First-principles data

[r2SCAN] Na2CoSe2 (No. 72): volume = 22.9 Å³/atom
[r2SCAN] Ni2ZnAl2 (No. 164): volume = 13.5 Å³/atom
[r2SCAN] Rh3IrO6 (No. 146): volume = 10.7 Å³/atom
[MACE-MPA-0 (machine-learned potential)] TiRh3 (No. 166): volume = 14.4 Å³/atom; vs measured: TiRh3 (Pm-3m): volume 13.96 Å³/atom (diffraction)
[MACE-MPA-0 (machine-learned potential)] K2SrNi2S4 (No. 12): volume = 25.1 Å³/atom
[r2SCAN] Sr4Ca2Mn2TiGe3O18 (No. 147): volume = 10.9 Å³/atom
[r2SCAN] Ca3Au4Ga4 (No. 71): volume = 21.5 Å³/atom
[vdW-DF2] B4NP2As (Pmm2): volume = 11.5 Å³/atom
[PBEsol] Co4Pd4PtCu4 (No. 87): volume = 12.5 Å³/atom
[r2SCAN+rVV10] K2PuZrTe4 (P2/m): volume = 33.8 Å³/atom
[r2SCAN] Cu2SiS3 (No. 44): volume = 17.4 Å³/atom
[r2SCAN] WNiP2 (No. 194): volume = 13.4 Å³/atom
[r2SCAN] HgF2 (No. 136): volume = 16.7 Å³/atom; vs measured: HgF2 (Fm-3m): volume 14.17 Å³/atom (diffraction)
[r2SCAN+rVV10] PdAuBi6 (No. 148): volume = 27.8 Å³/atom
[r2SCAN] Y5ON4 (No. 71): volume = 14.5 Å³/atom
[r2SCAN] NiZn3 (No. 139): volume = 12.6 Å³/atom